Simulation summary

formula; space group; case; method; remark; highest optical phonon frequency at Γ [cm^-1]; experimental value
LaAuO₂; R3̄m; -; LDA; without LO-TO splitting; 659; -
hexagonal vanadium diboride; -; ε_[0001] = +3%, uniaxial; HSE06; without LO-TO splitting; 962; -
Zr₂NiAu; P4mm; -; PBEsol; without LO-TO splitting; 224; -
C₂₈H₃₀O₂S₂; P1̄; -; PET-OMat-S+D3(BJ) (machine-learned potential); without LO-TO splitting; 3110; -
NpAl₃; Pm3̄m; [110] axis strained by +4.5%, remaining dimensions unchanged; SevenNet-0 (machine-learned potential); "not the ground state; without LO-TO splitting"; 215; -
beta-gallium(II) sulfide; P6₃/mmc; +3.38% [11̄00]/[112̄0] shear strain; r2SCAN+D3(BJ); without LO-TO splitting; 367; unstrained GaS (layered hexagonal, P63/mmc): highest zone-centre phonon = 359 cm⁻¹ (Raman spectroscopy)
KOH (potassium hydroxide); P2₁/c; -; r²SCAN; without LO-TO splitting; 3580; -
Hf₃WC₄; Pm3̄m; -; PET-OMAD-S (machine-learned potential); without LO-TO splitting; 599; -
Cr₃Al₄; I4/mmm; -; PET-OMat-S (machine-learned potential); without LO-TO splitting; 396; -
matteuccite (NaHSO₄·H₂O); -; -; r²SCAN; without LO-TO splitting; 3611; -
Li₂MgHgBi₂; P4̄m2; -; SOGGA; without LO-TO splitting; 291; -
Fe₈Co; I4/mmm; -; r²SCAN; without LO-TO splitting; 297; -
Y₃NiGa₃Sn₂; P6̄2m; -; PBEsol; without LO-TO splitting; 199; -
ordered AlAs₀.₂₅P₀.₇₅; Amm2; -; GFN1-xTB (tight binding); without LO-TO splitting; 384; -
HfS₂ (hafnium disulfide); Fd3̄m; -; r²SCAN; without LO-TO splitting; 338; HfS2 (P-3m1): highest zone-centre phonon = 338 cm⁻¹ (Raman at room temperature)
C₄H₆N₄O₄; R3̄; P = 4 GPa; MACE-MPA-0+D3(BJ) (machine-learned potential); without LO-TO splitting; 3401; -
Y₃GaC; Pm3̄m; -; r²SCAN; "doubtful: differences from other cells or methods may come from unequal k-meshes, smearings or other settings; without LO-TO splitting"; 355; -
AgC5N6H3; P21/c; +2.4% uniaxial strain along [001]; r²SCAN; without LO-TO splitting; 3189; -
Li₈NbO₆; P1̄; -; r²SCAN; without LO-TO splitting; 687; -
SiSeS; Ima2; -; r2SCAN+rVV10; without LO-TO splitting; 589; -
Sc₃Ru₄Sb; R3̄m; -; SevenNet-0 (machine-learned potential); without LO-TO splitting; 219; -
K₂PdF₃Cl; Amm2; -; PET-MAD-S 1.6 (machine-learned potential); without LO-TO splitting; 506; -
TiMoSi; P-62m; -; PET-OMat-S (machine-learned potential); without LO-TO splitting; 439; -
CaSnO3; R-3c; -; r²SCAN; "has imaginary modes; without LO-TO splitting"; 757; -